Computed values

compound  symmetry  system  measured  method  remark  result
H4SrTi  R-3m  -  -  vdW-DF-cx  -  E_form -0.46 eV per atom
Mn3Si2V3  R32  -  -  r2SCAN meta-GGA  -  crystallographic density Dx 6.46 g/cm3
LiBC2O4F2·2H2O  P21/c  -  -  r²SCAN+rVV10  -  average electron effective mass 6.50 mₑ
SnSr2Zn3  Fmmm  -  -  r2SCAN meta-GGA  -  C44 34.0 GPa; C55 29.5 GPa; C66 27.5 GPa
Mg0.625V0.375S  Fm-3m  disordered solid solution  -  r2SCAN meta-GGA  -  cell volume per atom 17.1 A^3/atom
Bi13O20  I23  -  volume 16.32 Å³/atom (diffraction)  r²SCAN+rVV10  -  cell volume per atom 16.3 A^3/atom
β-Ga2O3  C2/m  N on O's site next to Ti on Ga's site  -  HSE06 hybrid DFT  N_O–Ti_Ga(+5) may not be converged; the host may rearrange around N_O–Ti_Ga(+5)  binding energy of the complex for N_{O}^{••••} + Ti_{Ga}^{•} → (N_{O}-Ti_{Ga})^{•••••} (> 0 is attractive) -1.96 eV
amorphous In2O3-HfO2-SiO2-GeO2 (molar ratio 33.3:36:22.7:8)  -  -  -  r²SCAN+rVV10  a learned potential made the glass; this method failed its lab check; its conductivities tend to be low  κAF(100 K) 0.380 W/m·K; κAF(150 K) 0.503 W/m·K; κAF(200 K) 0.589 W/m·K; κAF(250 K) 0.649 W/m·K; κAF(400 K) 0.745 W/m·K; κAF(500 K) 0.775 W/m·K
AgAuZn4  F-43m  -  -  r2SCAN meta-GGA  -  Ag 4d partial density of states at the Fermi level per eV per Ag atom 0.026; Au 5d partial density of states at the Fermi level per eV per Au atom 0.047; Zn 3d partial density of states at the Fermi level per eV per Zn atom 0.004
AuCuPt2  P4/mmm  -  -  PET-OMat-S (machine-learned potential)  without LO-TO splitting  highest phonon wavenumber at q = 0 (without LO–TO splitting) 179 1/cm
Cl4CsPdRb  Pmmm  -  -  r²SCAN+rVV10  -  energy above hull (E_hull) 9 meV/atom; cohesive energy 3.29 eV per atom; crystallographic density Dx 3.29 g/cm3
N3OTi4  Pm-3m  at 600 K  -  r2SCAN meta-GGA  -  phonon frequency at which cumulative κ_lat reaches 50% of the total 130 1/cm; phonon frequency at which cumulative κ_lat reaches 90% of the total 201 1/cm
Ba2CoLi2O2Se2  I4/mmm  -  -  DFT (PBEsol)  -  elastic stiffness c13 42.43 GPa; elastic stiffness c33 89.96 GPa; elastic stiffness c44 42.20 GPa; maximum local spin moment 1.895 Bohr magnetons; VRH Poisson's ratio 0.249; longitudinal acoustic velocity (polycrystalline average) 4.561 km/s
LaLuO6Te  P212121  -  -  r2SCAN meta-GGA  -  shear elastic modulus 52 GPa; E-modulus 135 GPa
GaInSTe  P-6m2  neutral O_{i}, 32-atom cell  -  DFT (PBEsol)  -  calculated energy gap between occupied and unoccupied states 0.000 eV
MnCo7  P4/mmm  -  -  r2SCAN meta-GGA  doubtful  cell volume per atom 11.1 A^3/atom